{"formula": "ZnSeO3", "sg": "Pnma", "case": "O vacancy, site 8d at 0.19 0.08 0.37", "xc": "DD-RSH-CAM", "remark": "further charges may be stable", "(2+/1+) double donor level above the valence band [eV]": 2.33, "(2+/1+) double donor level below the conduction band [eV]": 4.00, "(1+/0) donor level above the valence band [eV]": 2.74, "(1+/0) donor level below the conduction band [eV]": 3.58, "(0/2-) transition level above the valence band [eV]": 4.25, "(0/2-) transition level below the conduction band [eV]": 2.08}
{"formula": "Y6Ag5Al", "sg": "Cmmm", "xc": "DFT (r2SCAN)", "unscreened Drude plasma energy [eV]": 3.16, "lowest of the three principal unscreened plasma energies [eV]": 3.00, "ħω of the lowest plasmon [eV]": 11.50, "−ε′/ε″ (633 nm)": 0.28, "solar absorptance αs (opaque) [%]": 42, "visible light transmittance of a 10 nm film [%]": 42}
{"formula": "crystalline Hf3ZrN4 on amorphous HfO2", "xc": "r²SCAN with HSE06 band edges", "remark": "a learned potential made the glass; doubtful", "Schottky barrier height for holes [eV]": 4.557}
{"formula": "ZnGaPS", "sg": "R3m, #160", "xc": "r²SCAN+rVV10", "K0 [GPa]": 85}
{"formula": "Zr3FeRh2", "sg": "P4/mmm, #123", "xc": "DFT (r2SCAN)", "logarithmic derivative of the magnetic moment with respect to volume": 2.42, "bulk modulus B [GPa]": 155}
{"formula": "Sr2SnSbP", "sg": "P21/m", "case": "holes", "xc": "r²SCAN with spin–orbit coupling", "remark": "The undoped crystal's own electrons and holes change the coefficient by 10 μV/K or more up to 10¹⁸ per cm³ at 600 K and up to 10¹⁹ at 900 K, and the second set's often at heavier doping and lower temperature too. Those values, of which some even have their sign reversed, hang on the gap, and on giving electrons and holes the same relaxation time. r2SCAN usually makes a gap too narrow. HSE06 gives these bands a gap of 0.83 eV", "thermopower at room temperature for a doping level of 1e+18 cm⁻³ [μV/K]": 608, "thermopower at room temperature for a doping level of 1e+19 cm⁻³ [μV/K]": 410, "thermopower at room temperature for a doping level of 1e+20 cm⁻³ [μV/K]": 213, "thermopower at room temperature for a doping level of 1e+21 cm⁻³ [μV/K]": 38}
{"formula": "Ga2SiTe", "sg": "I-42d, #122", "xc": "r²SCAN+rVV10", "cell volume per atom [A^3/atom]": 25.5}
{"formula": "NaAgCl3", "sg": "R-3c", "xc": "DFT (r2SCAN)", "real part of the dielectric function at 633 nm": 0.79, "ε″(633 nm)": 2.5}
{"formula": "SrLaGaO4", "sg": "I4mm", "case": "O vacancy, site 4b at 0 0.5 0.15", "xc": "r²SCAN with HSE06 band edges", "remark": "further charges may be stable", "emission FWHM at room temperature for hole capture in charge state +1 [eV]": 0.63}
{"formula": "Rb3Sb2Br9", "sg": "P-3m1, #164", "xc": "RPBE", "cell volume per atom [A^3/atom]": 44.0, "measured": "volume = 37.89 Å³/atom (diffraction)"}
{"formula": "Ti6VSb2", "sg": "P-62m, #189", "xc": "DFT (r2SCAN)", "average volume of titanium atoms by Bader partitioning [Å³]": 13.3, "average volume of vanadium atoms by Bader partitioning [Å³]": 22.7, "average volume of antimony atoms by Bader partitioning [Å³]": 29.8}
{"formula": "Pd2Si", "sg": "P4/nmm, #129", "xc": "DFT (r2SCAN)", "4d-projected electron count per Pd site in the occupied bands": 9.3, "palladium 4d band centre (filled states only, Fermi level at zero) [eV]": -4.06, "3p-projected electron count per Si site in the occupied bands": 2.7, "silicon 3p band centre (filled states only, Fermi level at zero) [eV]": -4.71}